DFT results

Task: estimate the r2SCAN result for tetragonal ThAgPO in P4/nmm (at 600 K) (remark: These force constants put the top of the spectrum at 499 cm⁻¹, where frozen waves give 563, so the fit is doubtful).
Answer: median speed (heat carriers along the worst direction) 1.5 km/s and median lifetime (heat carriers along the worst direction) 10 ps

Task: estimate the Boltzmann equation in r2SCAN result for La2GaN3 in C2/c (temperature: 300).
Answer: mean lattice thermal conductivity in r2SCAN at 300 K 2.71 W/(m K), lattice thermal conductivity in its worst direction at 300 K by the Boltzmann equation in r2SCAN 2.60 W/(m K), ratio of the best direction's lattice thermal conductivity to the worst's at 300 K by the Boltzmann equation in r2SCAN 1.10, mean width of the phonons, as a share of their frequency, at 300 K by the Boltzmann equation in r2SCAN 2.85 % and share of the lattice thermal conductivity that is tunnelling between modes at 300 K by the Boltzmann equation in r2SCAN 16.17 %

Task: estimate the r2SCAN-L result for cubic LiIrNiGa in F$\bar{4}$3m.
Answer: formation energy -0.38 eV per atom

Task: estimate the r2SCAN with HSE06 band edges result for a hydrogen interstitial defect ($\mathrm{H_{i}}$) in 2H-AgCoO$_{2}$ in P6$_{3}$/mmc.
Answer: zero phonon line (hole capture at charge 0) 2.15 eV, relaxation energy (hole capture at charge 0) 0.54 eV, emission peak if radiative (hole capture at charge 0) 1.61 eV and emission width at 300 K (hole capture at charge 0) 0.40 eV

Task: estimate the r2SCAN + SOC result for p-type carriers in CuAu-ordered Ga$_{0.5}$Al$_{0.5}$N.
Answer: Seebeck coefficient at 900 K (doping 1e+18 per cm³) 809 μV/K, Seebeck coefficient at 900 K (doping 1e+19 per cm³) 611 μV/K, Seebeck coefficient at 900 K (doping 1e+20 per cm³) 414 μV/K and Seebeck coefficient at 900 K (doping 1e+21 per cm³) 227 μV/K

Q: What does r2SCAN give for Ti3Ir2Zn2 in Cmmm?
A: The mean Bader charge (Ti) is 1.38 e, the mean Bader charge (Ir) is -1.62 e and the mean Bader charge (Zn) is -0.45 e.

Task: estimate the r2SCAN result for Rb2Ir3S6 in C2/m.
Answer: states at Fermi level with spin-orbit coupling 0.69 per eV per atom and cohesive energy with spin-orbit coupling 4.25 eV/atom

Q: What does r2SCAN+U give for orthorhombic Bi$_{12}$FeO$_{20}$ in I222?
A: The rms displacement at 298 K (Bi, a) is 0.100 Å, the rms displacement at 298 K (Bi, b) is 0.100 Å, the rms displacement at 298 K (Bi, c) is 0.099 Å, the rms displacement at 298 K (Fe, a) is 0.095 Å, the rms displacement at 298 K (Fe, b) is 0.088 Å and the rms displacement at 298 K (Fe, c) is 0.085 Å.

Task: estimate the r2SCAN result for monoclinic Pd$_{8}$SnBi$_{2}$ in C2/m.
Answer: interband ε2 (0.5 eV) 58, interband ε2 (0.75 eV) 42, interband ε2 (1 eV) 45, interband ε2 (1.25 eV) 35, interband ε2 (1.5 eV) 27 and interband ε2 (2 eV) 19

Q: What does r2SCAN give for monoclinic BaSr$_{3}$Pu$_{2}$N$_{6}$ in C2/m?
A: The net magnetic moment is 0.00 μB per atom.

Q: What does r2SCAN give for K3WN3 in Cmcm?
A: The field gradient Vzz (W) is 10.6 ×10²¹ V/m² and the field gradient's asymmetry (W) is 0.72.

Task: estimate the r2SCAN result for cubic TaPtGa in F$\bar{4}$3m (remark: signs depend on the cell's orientation).
Answer: second-harmonic coefficient (d14) 102 pm/V

Task: estimate the r2SCAN result for monoclinic AgAuS$_{4}$ in P2/c (at 300 K).
Answer: lattice thermal conductivity 2.1 W/(m K), isotopically pure lattice thermal conductivity 2.1 W/(m K), lattice thermal conductivity in 100 nm grains 1.3 W/(m K), lattice thermal diffusivity 1.2 mm²/s, isochoric heat capacity 1.79 MJ/(m³ K) and heat capacity weighted anharmonic linewidth percent of frequency 2.9

Task: estimate the PET-OMAD-S (machine-learned potential) result for monoclinic Mg$_{6}$SSe$_{2}$Te$_{3}$ in Pm.
Answer: formation energy -1.03 eV per atom

Q: What does r2SCAN+U give for triclinic Cu$_{2}$CoTi$_{3}$(PO$_{4}$)$_{6}$ in P1?
A: The volume is 12.1 Å³ per atom.

Q: What does r2SCAN+U give for triclinic CaFe$_{2}$(SeO$_{3}$)$_{4}$ in P1?
A: The Curie Weiss temperature is -57 K.

Q: What does r2SCAN give for rhombohedral Hf$_{2}$AuAl$_{3}$ in R$\bar{3}$m?
A: The formation energy is -0.59 eV per atom.

Q: What does HSE06 give for the (110) surface of AgInTeSe in Cc (ending in Ag over Te, from the bulk band edges)?
A: The surface electron affinity is 4.51 eV.

Q: What does r2SCAN give for tetragonal Hf$_{2}$NiSi$_{2}$ in P4/mbm?
A: The unscreened plasma energy of free electrons is 2.82 eV, the least unscreened plasma energy over polarisations is 2.76 eV, the lowest plasmon is 19.18 eV, the sunlight absorbed by an opaque piece is 47 %, the daylight through a 10 nm film is 24 % and the width of hyperbolic range is 0.00 eV.

Q: What does r2SCAN + SOC give for cubic Sc$_{4}$C$_{3}$ in I$\bar{4}$3d (remark: The undoped crystal's own electrons and holes change the coefficient by 10 μV/K or more up to 10¹⁸ per cm³ at 600 K and up to 10¹⁹ at 900 K, and the second set's often at heavier doping and lower temperature too. Those values hang on the gap, and on giving electrons and holes the same relaxation time. r2SCAN usually makes a gap too narrow. HSE06 gives these bands a gap of 1.01 eV)?
A: The undoped Seebeck coefficient (300 K) is 257 μV/K, the undoped Seebeck coefficient (600 K) is 282 μV/K and the undoped Seebeck coefficient (900 K) is 268 μV/K.

Q: What does r2SCAN give for rhombohedral RhPdPt$_{2}$ in R$\bar{3}$m?
A: The absorption of a small sphere in water (400 to 700 nm) is 11 μm²/μm³ and the absorption of a small sphere in water (700 to 1350 nm) is 2.0 μm²/μm³.

Q: What does r2SCAN give for orthorhombic NbPtSi in Pnma?
A: The density is 11.52 g/cm³, the mean distance to the nearest neighbour is 2.486 Å, the lattice constant a is 6.463 Å, the lattice constant b is 3.820 Å, the lattice constant c is 7.385 Å and the mean distance from Nb to its 15 nearest neighbours is 2.978 Å.
When NbPtSi (Pnma) is measured, a = 6.411, b = 3.817, c = 7.356 Å (powder XRD, on the paper's own axes).

Task: estimate the r2SCAN+rVV10 result for C16H18Cu4I4N6 in P-1.
Answer: mean Bader basin volume (Cu) 13.6 Å³, mean Bader basin volume (C) 8.8 Å³, mean Bader basin volume (N) 14.3 Å³, mean Bader basin volume (H) 6.2 Å³ and mean Bader basin volume (I) 47.7 Å³

Q: What does HSE06 give for substitutional oxygen on the phosphorus site ($\mathrm{O_{P}}$) in cubic Mg$_{3}$P$_{2}$ in Ia$\bar{3}$ (site 24d at 0.27 0 0.25)?
A: The transition level above valence band (+1/0) is 1.97 eV, the transition level below conduction band (+1/0) is 0.27 eV, the transition level above valence band (0/-1) is 2.13 eV and the transition level below conduction band (0/-1) is 0.11 eV.